Calculated properties

Q: What does r2SCAN+rVV10 give for orthorhombic CdTe [Pnma, #62]?
A: The volume is 33 Å³ per atom.
In the lab, CdTe (F-43m) shows a volume of 34.01 Å³/atom (diffraction).

Q: What does r2SCAN give for YVN2 [P63/mmc]?
A: The volume is 11 Å³ per atom.

Q: What does PET-OMAD-S+D3(BJ) (machine-learned potential) give for Mg2SnSe4 [Fd-3m] (+1.6% biaxial strain in the (001) plane)?
A: The volume is 24 Å³ per atom.

Task: estimate the optB86b-vdW result for orthorhombic Zr<sub>4</sub>CN [Cmmm, #65] (+2% biaxial strain in the (010) plane).
Answer: volume 17 Å³ per atom